| Formula | Space group | Theory | Remark | Result | experimental value |
|---|---|---|---|---|---|
| Mg5MnSe6 | C2/m, #12 | DFT (r2SCAN) | - | isochoric heat capacity CV at T = 50 K 85 J/(mol K); isochoric heat capacity CV at T = 100 K 197 J/(mol K); isochoric heat capacity CV at T = 200 K 265 J/(mol K); isochoric heat capacity CV at T = 298 K 283 J/(mol K); isochoric heat capacity CV at T = 600 K 295 J/(mol K); isochoric heat capacity CV at T = 1000 K 298 J/(mol K) | - |
| ZrNbS4 | P2/m, #10 | r2SCAN+rVV10 | - | energy above hull (E_hull) 72 meV atom⁻¹; atomisation energy per atom 5.62 eV/atom; density of states at the Fermi level 0.39 per eV per atom; Sommerfeld constant without mass enhancement 5.52 mJ/(mol K²); crystal density 4.02 g/cm^3 | - |
| Ti3V2Ge3 | P63/mcm | r2SCAN+DMFT at 600 K with a fixed double counting | - | magnetic-ion character at the poorer band edge in DMFT, set to 0 if gapless or if a wide band determines the gap 0.00 %; electronic heat capacity coefficient by DMFT 18.64 mJ/(mol K²) | - |
| Sr3Au3In8 | Immm | DFT (r2SCAN) | - | energy above hull (E_hull) 60 meV atom⁻¹; atomisation energy per atom 3.02 eV/atom; density of states at the Fermi level 0.36 per eV per atom; Sommerfeld constant without mass enhancement 11.9 mJ/(mol K²); crystal density 8.02 g/cm^3; formation energy with SOC -0.533 eV/atom | - |
| Cs2LiTlCl6 | Fm-3m, #225 | r2SCAN+rVV10 | - | S_vib(50 K) 78 J/(mol K); S_vib(100 K) 186 J/(mol K); S_vib(200 K) 334 J/(mol K); S_vib(298 K) 428 J/(mol K); S_vib(600 K) 599 J/(mol K); S_vib(1000 K) 726 J/(mol K) | - |
| Mn4SbAs3 | P-6m2 | DFT (r2SCAN) | - | energy above hull (E_hull) 27 meV atom⁻¹; atomisation energy per atom 3.37 eV/atom; density of states at the Fermi level 0.42 per eV per atom; Sommerfeld constant without mass enhancement 7.84 mJ/(mol K²); crystal density 6.36 g/cm^3; formation energy with SOC -0.366 eV/atom | - |
| MgZr5Ru6 | Immm, #71 | DFT (r2SCAN) | - | energy above hull (E_hull) 0.0 meV atom⁻¹; atomisation energy per atom 6.31 eV/atom; density of states at the Fermi level 0.33 per eV per atom; Sommerfeld constant without mass enhancement 9.2 mJ/(mol K²); crystal density 8.90 g/cm^3 | - |
| amorphous Hf0.89Y0.11O1.945 | - | r2SCAN+rVV10 | a learned potential made the glass | vibrational entropy (300 K) 2.47 k_B per atom; zero-point energy per atom 66.7 meV atom⁻¹ | - |
| CdI2-type anhydrous magnesium chloride (MgCl2) | - | r2SCAN+rVV10 | - | isochoric heat capacity CV at T = 50 K 14.4 J/(mol K); isochoric heat capacity CV at T = 100 K 39.3 J/(mol K); isochoric heat capacity CV at T = 200 K 61.5 J/(mol K); isochoric heat capacity CV at T = 298 K 68.4 J/(mol K); isochoric heat capacity CV at T = 600 K 73.2 J/(mol K); isochoric heat capacity CV at T = 1000 K 74.1 J/(mol K) | MgCl2 (R-3m): heat capacity = 71.4 J/(mol K) (298.15 K, evaluated compilation) |
| kesterite copper zinc tin selenide (Cu2ZnSnSe4) | I-4, #82 | DFT (r2SCAN) | - | S_vib(50 K) 44.8 J/(mol K); S_vib(100 K) 119.2 J/(mol K); S_vib(200 K) 232.0 J/(mol K); S_vib(298 K) 306.4 J/(mol K); S_vib(600 K) 442.4 J/(mol K); S_vib(1000 K) 544.0 J/(mol K) | - |
| ScTiSi | P4/nmm | PBEsol+DMFT | - | γel 7.092 mJ/(mol K²) | - |
| CaAg2S2 | P-3m1 | DFT (r2SCAN) | - | lowest optical phonon frequency at Γ (imaginary shown as negative) 78.56 1/cm; direction-averaged CLTE at room temperature 19.42 ppm/K; α⊥c(300 K) 17.29 ppm/K; αc at room temperature 23.67 ppm/K; Grüneisen constant γ at room temperature 2.026; CP(T = 300 K) 122.60 J/(mol K) | - |
| Sc12Co5Al | Immm | DFT (r2SCAN) | - | energy above hull (E_hull) 17 meV atom⁻¹; atomisation energy per atom 4.41 eV/atom; density of states at the Fermi level 0.74 per eV per atom; Sommerfeld constant without mass enhancement 31.3 mJ/(mol K²); crystal density 4.14 g/cm^3 | - |
| Y2AlSi2 | Immm | DFT (r2SCAN) | - | isochoric heat capacity CV at T = 50 K 20.0 J/(mol K); isochoric heat capacity CV at T = 100 K 63.0 J/(mol K); isochoric heat capacity CV at T = 200 K 101.5 J/(mol K); isochoric heat capacity CV at T = 298 K 113.0 J/(mol K); isochoric heat capacity CV at T = 600 K 121.5 J/(mol K); isochoric heat capacity CV at T = 1000 K 123.5 J/(mol K) | - |
| ZrTiSi2 | Pmn21 | DFT (r2SCAN) | - | energy above hull (E_hull) 20 meV atom⁻¹; atomisation energy per atom 5.80 eV/atom; density of states at the Fermi level 0.24 per eV per atom; Sommerfeld constant without mass enhancement 2.28 mJ/(mol K²); crystal density 5.00 g/cm^3 | - |
| In2Te | P-3m1 | r2SCAN+rVV10, harmonic, at constant volume | - | Cv (r2SCAN, harmonic, T = 298 K) 73.8 J/(mol K) | - |